Calculated properties

| Compound | Space group | Case | Functional | Remark | Result | observed |
|---|---|---|---|---|---|---|
| orthorhombic MoTaTi2Si4 | No. 25 | - | DFT-r2SCAN | - | length of lattice vector a 3.032 Å; unit-cell edge length b 8.117 Å; cell length c 4.859 Å; volumetric mass density 6.734 g/cm³; average distance from each atom to its closest neighbor 2.614 Å; mean Mo–neighbor distance (12 nearest neighbors) 2.762 Å | - |
| orthorhombic Mn2CoO4 | No. 70 | - | r2SCAN+U | the magnetic order is undecided | max. atomic moment 3.33 Bohr magnetons; saturation magnetisation μ_0M_s 0.00 T; energy of the lowest non-ferromagnetic order relative to the ferromagnetic state -57 meV per magnetic atom | Mn2CoO4 (spinel): saturation moment per atom 0.014 μB (4 K) |
| tetragonal Al2PSb | No. 115 | - | PBE+D3 | - | harmonic mean of the directional hole effective masses 0.242 m_e | - |
| cubic BAs | No. 216 | - | r2SCAN+rVV10 | - | formation energy -0.12 eV per atom | - |
| tetragonal Cd2LiP2 | No. 139 | - | DFT-PBEsol | - | volume per atom 20.4 A^3/atom | - |
| orthorhombic BaBr2 | - | - | r2SCAN+rVV10 | - | formation energy -2.56 eV per atom | formation enthalpy -758 kJ/mol, or -2.62 eV/atom (298 K) |
| monoclinic SnMnYO | No. 11 | - | DFT-r2SCAN | - | volumetric mass density 5.85 g/cm³; formation energy ΔEcp relative to the most competing phases 84 meV atom⁻¹; E_coh per atom 5.07 eV per atom; Fermi-level density of states 0.14 per eV per atom | - |
| Ruddlesden–Popper Ta2SrK2O7 | - | - | DFT-r2SCAN | - | computed band-gap energy 2.61 eV | optical gap 3.8 eV (roughly, at an unstated temperature, by diffuse reflectance, on a powder) |
| fluorite CdF2 | Fm-3m | +2.25% biaxial strain in the (001) plane | PET-OMat-S (machine-learned potential) | - | volume per atom 14.2 A^3/atom | unstrained CdF2 (Fm-3m): volume 13.03 Å³/atom (diffraction) |
| rhombohedral IrFeCa3O6 | No. 167 | - | r2SCAN with spin-orbit coupling in second variation | - | orbital contribution μL to the moment of the most magnetic atom in r²SCAN 0.009 Bohr magnetons | - |
| Hf2S | P63/mmc | compare: mixture | DFT (LDA) | - | V_LDA 18.39 A^3/atom; LDA-calculated formation enthalpy ΔHf at 0 K -1.142 eV per atom | - |
| cubic HfPbO3 | - | - | revTPSS | - | volume per atom 14.0 A^3/atom | HfPbO3 (Pbam): volume 13.97 Å³/atom (diffraction) |